* BeO in P42/mnm, +4.5% uniaxial strain along [100], other dimensions held: r2SCAN+D3(BJ) (remark: without LO-TO splitting) highest zone-center phonon frequency 976 cm-1; vs expt.: unstrained BeO (bromellite, P63mc): highest zone-centre phonon 1097 cm⁻¹ (Raman)
* MgCd2ZnSO3 in #6, ε = +1.6% along [010], all other strain components zero: DFT (PBEsol) (remark: without LO-TO splitting) highest zone-center phonon frequency 507 cm-1
* Zn3Cd2In2S8 in F222, -3.6% biaxial strain in the (001) plane, other dimensions held: HSE06 hybrid DFT (remark: without LO-TO splitting) highest zone-center phonon frequency 357 cm-1
* Sr2MgBi2 in Cmc21: r2SCAN+rVV10 (remark: without LO-TO splitting) highest zone-center phonon frequency 238 cm-1
* Na2ReO3 (sodium rhenium oxide) in #193: r2SCAN meta-GGA (remark: without LO-TO splitting) highest zone-center phonon frequency 862 cm-1
* Ca2ZnPtN in P4/mmm: HSE06 hybrid DFT (remark: without LO-TO splitting) highest zone-center phonon frequency 618 cm-1
* ZrMoNiSi3 (zirconium molybdenum nickel silicide) in #38: HSEsol (remark: without LO-TO splitting) highest zone-center phonon frequency 399 cm-1
* SrCrTi(PO4)3 in #161: r2SCAN+U (remark: has imaginary modes; without LO-TO splitting) highest zone-center phonon frequency 1229 cm-1
* BaSrMgTeO6 in Cm: SevenNet-0 (machine-learned potential) (remark: without LO-TO splitting) highest zone-center phonon frequency 717 cm-1
* Ca2AlTaO6 (calcium aluminum tantalum oxide) in #148: DFT (PBEsol) (remark: without LO-TO splitting) highest zone-center phonon frequency 850 cm-1
* Zr-Ni compound Zr4Ni in #139: SevenNet-0 (machine-learned potential) (remark: without LO-TO splitting) highest zone-center phonon frequency 163 cm-1
* AgGaGeSe4 in #82: WC (remark: without LO-TO splitting) highest zone-center phonon frequency 274 cm-1
* NbRuIrCo in Pmmm, at 1.5 GPa: DFT (PBEsol) (remark: without LO-TO splitting) highest zone-center phonon frequency 215 cm-1
* Zr2TiWN4 (zirconium titanium tungsten nitride) in #12: PET-OMat-S (machine-learned potential) (remark: without LO-TO splitting) highest zone-center phonon frequency 537 cm-1
* C7H3N2O6Rb in #15: r2SCAN+rVV10 (remark: without LO-TO splitting) highest zone-center phonon frequency 3219 cm-1
* CdHgZn2Te4 (cadmium mercury zinc telluride) in #160: SOGGA (remark: without LO-TO splitting) highest zone-center phonon frequency 187 cm-1
* Ir-Cu-Al compound IrCu2Al in #216: DFT (PBEsol) (remark: without LO-TO splitting) highest zone-center phonon frequency 313 cm-1
* ScPb2TaO6 (scandium lead tantalum oxide) in #87: DFT (PBEsol) (remark: without LO-TO splitting) highest zone-center phonon frequency 809 cm-1; vs expt.: ScPb2TaO6 (Fm-3m): highest zone-centre phonon 830 cm⁻¹ (Raman scattering)
* MgLa2HfO6 (magnesium lanthanum hafnium oxide) in #146: MACE-MPA-0 (machine-learned potential) (remark: without LO-TO splitting) highest zone-center phonon frequency 679 cm-1
* BiSCl in #156: DFT-LDA (remark: without LO-TO splitting) highest zone-center phonon frequency 272 cm-1
* Ba3Ti2MoO9 in C2/m: r2SCAN+U (remark: without LO-TO splitting) highest zone-center phonon frequency 733 cm-1
* Lu6AlGaN2 (lutetium aluminum gallium nitride) in #225: DFT (PBEsol) (remark: without LO-TO splitting) highest zone-center phonon frequency 476 cm-1
* β-SnSe in #63: r2SCAN+rVV10 (remark: has imaginary modes; without LO-TO splitting) highest zone-center phonon frequency 170 cm-1
* Ba2Ga2O5 in Imma: r2SCAN meta-GGA (remark: has imaginary modes; without LO-TO splitting) highest zone-center phonon frequency 867 cm-1